What is the first ionization energy of holmium? It is 6.02 eV. The first ionization energy of the thorium atom is 6.31 eV. The measured first ionization energy of No is 6.63 eV. Tables give the first ionization energy of Cf as 6.28 eV.